Calculated properties

r²SCAN run on L12 NbZn3 finished: magnetization M = 0.00 μB per atom
r2SCAN+rVV10 run on Li3Si2 in R-3m finished: magnetization M = 0.00 μB per atom
HSE06 run on NaSrAs in P-62m finished: calculated smallest direct band-gap energy Eg,dir = 1.60 eV
DD-r2SCANH with spin-orbit coupling run on La2Be2TiO7 in C2/c finished: calculated band gap Eg = 5.30 eV
PBEsol run on zircon (ZrSiO4) finished: harmonic mean of the directional hole effective masses = 2.355 mₑ, G_VRH = 101.6 GPa, polycrystalline Young's modulus (Hill) = 264.3 GPa, elastic stiffness constant C11 = 406.1 GPa, elastic stiffness constant C12 = 68.03 GPa [observed: shear modulus = 109 GPa (zircon, single crystal, 298 K, isotropic average, nonmetamict), Young's modulus = 165 GPa (zircon, ceramic, 298 K), C11 = 424.4 GPa (zircon), C12 = 70.3 GPa (zircon, single crystal, set iii of three)]
r²SCAN run on KAlTe2 in C2/c finished: V/N = 37.2 Å^3/atom
PBEsol+DMFT at 600 K with a fixed double counting, paramagnetic run on MnPdAs in P-62m, double counting: fixed, kelvin: 600 finished: energy gap from paramagnetic DMFT = 0.0 eV, largest dynamically screened local magnetic moment along a single axis in the paramagnetic phase (DMFT) = 3.7 Bohr magnetons, maximum root-mean-square z component of the instantaneous local moment in DMFT = 3.84 Bohr magnetons
r²SCAN run on Rb2AgCuF6 in I4/mmm, NSP calculation finished: calculated band gap Eg = 0.00 eV
PET-MAD, anharmonic (SCPH), static frequency at 300 K, on a structure that the potential relaxed and DFT didn't run on LaZnSbO in P4/nmm, temperature: 300 finished: lowest static optical phonon frequency at Γ (SCPH, ML potential, 300 K) = 54 cm⁻¹
r²SCAN run on tetragonal SrC2 in I4/mmm, uniaxial strain ∥ [110]: +2% finished: V/N = 19.4 Å^3/atom [observed: unstrained SrC2 (I4/mmm): volume = 19.09 Å³/atom (diffraction)]
r²SCAN run on RbKO2 in Pmmn finished: mass of O2 liberated in step 1 per unit mass of starting material = 5.1 %
r²SCAN run on Th2Pb in P6_3/mmc finished: magnetization M = 0.00 μB per atom